1. gold gallium germanide Au2GaGe2 in Cmc2_1, no. 36, on the lattice of Au2GaSn2: HSEsol computed band gap 0.0 eV
2. Ca-Pd-Sn compound CaPd6Sn4 in P-6m2, no. 187: r2SCAN meta-GGA bulk modulus 118 GPa
3. zirconium molybdenum nitride ZrMoN in P4/nmm, no. 129: r2SCAN meta-GGA formation energy -1.3 eV per atom
4. FeZn5 in Cm: r²SCAN + spin-orbit coupling bound on the energy product 22 kJ/m³, spin magnetisation 0.33 T
5. bismuth molybdenum oxide BiMoO4 in Pnc2, no. 30: r²SCAN+U elastic constant (C11) 226 GPa, elastic constant (C12) 120 GPa, elastic constant (C13) 58.4 GPa, elastic constant (C22) 205 GPa, elastic constant (C23) 79.7 GPa, elastic constant (C33) 128 GPa
6. silver mercury palladium chloride Ag2HgPdCl6 in P-1, no. 2: r²SCAN+rVV10 field gradient Vzz (Ag) 7.37 ×10²¹ V/m², field gradient's asymmetry (Ag) 0.91
7. Ba-Sr-Ir compound BaSr4Ir in C2/c, no. 15: r2SCAN meta-GGA net spin moment (with spin-orbit coupling) 0.21 μB per formula unit
8. VMo7F48 in Immm: HSE06+D3 (remark: the magnetic order is undecided) net magnetic moment 0.0 μB per atom
9. Ba-Ag compound Ba5Ag in P4/mmm, no. 123: r2SCAN meta-GGA volume 55 Å³ per atom
10. rubidium nickel platinum oxide Rb2NiPt2O6 in C2/m, no. 12: r²SCAN+U mean electron effective mass 1.70 electron masses
11. C14H8N2O8 in P-1, no. 2: r²SCAN+rVV10 mean electron effective mass 4.80 electron masses
12. FePd6Cu in P4/mmm: DFT (PBEsol) resistivity at 300 K (a) 6.1 μΩ cm, resistivity at 300 K (c) 6.6 μΩ cm
13. LiNiAlF6 in P42nm: r²SCAN+U shifted to the HSE06 gap refractive index at 589 nm (across c) 1.45, refractive index at 589 nm (along c) 1.47
14. rhombohedral PdCoO2(01-12) on hexagonal Sm(0001): r²SCAN+rVV10 work of separation 4.35 J/m², shortest distance across 2.16 Å, contact potential 1.63 eV
15. gold indium sulfide AuInS in P2_1/c, no. 14: r2SCAN meta-GGA shear modulus 23.6 GPa, Young's modulus 62.3 GPa, Poisson ratio 0.32, density 8.22 g/cm³, hydrostatic bulk modulus 37.1 GPa, universal anisotropy index 4.6
16. Ba-Pt-Bi compound BaPt2Bi2 in I4/mmm, no. 139: r²SCAN+rVV10 volume 26 Å³ per atom
17. ordered Hg0.75Cd0.25Se in Pmn2_1, no. 31, Hg_{i} defect: a hydrogen-like model (on r²SCAN+rVV10's band mass) (remark: a hydrogen-like estimate) defect's donor level by HSE06, below the conduction-band bottom 0.00 eV, defect's deepest level by HSE06, from the nearer band edge 0.01 eV
18. Ga-Au-Bi compound GaAuBi2 in R3m, no. 160: vdW-DF3-opt1 density of states within about 0.2 eV of the Fermi level 0.544 states/eV per atom, mean Fermi velocity 5.854 10⁵ m/s
19. rubidium sodium rhenium hydride RbNaReH9 in Pnma, no. 62: r2SCAN meta-GGA energy above hull 0.0 meV/atom, cohesive energy 2.85 eV/atom, density 3.82 g/cm³, formation energy with spin-orbit coupling -0.306 eV/atom
20. 6H-Ba3InRu2O9: r²SCAN+DMFT at 600 K resistivity's change with a tenth of the assumed scattering rate 14 %, paramagnet's electronic thermal conductivity at 600 K by DMFT 0.4 W/(m K)
21. gallium nitride (GaN), temperature: 300, mass of: N, mass: 31.0: Boltzmann equation in r²SCAN, with N's mass set to 31 mean lattice thermal conductivity at 300 K by the Boltzmann equation in r2SCAN, with one element's mass changed 150.57 W/(m K), lattice thermal conductivity in its best direction at 300 K by the Boltzmann equation in r2SCAN, with one element's mass changed 152.52 W/(m K), lattice thermal conductivity in its worst direction at 300 K by the Boltzmann equation in r2SCAN, with one element's mass changed 146.67 W/(m K), ratio of the best direction's lattice thermal conductivity to the worst's at 300 K by the Boltzmann equation in r2SCAN, with one element's mass changed 1.04, mean lattice thermal conductivity with one isotope of each element at 300 K by the Boltzmann equation in r2SCAN, with one element's mass changed 157.79 W/(m K), mean width of the phonons, as a share of their frequency, at 300 K by the Boltzmann equation in r2SCAN, with one element's mass changed 0.31 %
22. cubic Laves phase YNi2(100) on α-W(100): r²SCAN+rVV10 work of separation 4.59 J/m², shortest distance across 2.35 Å, contact potential -0.384 eV
23. lithium pyrosilicate (Li6Si2O7) in P-42_1m, no. 113, negative charge carriers (e⁻): HSE06 + spin-orbit coupling Seebeck coefficient at 600 K (doping 1e+18 per cm³) -527 μV/K, Seebeck coefficient at 600 K (doping 1e+19 per cm³) -330 μV/K, Seebeck coefficient at 600 K (doping 1e+20 per cm³) -149 μV/K, Seebeck coefficient at 600 K (doping 1e+21 per cm³) -45 μV/K
24. ytterbium silver germanide YbAgGe in P-62m, no. 189: DFT (PBEsol) volume 20 Å³ per atom [measured: volume = 19.81 Å³/atom (diffraction)]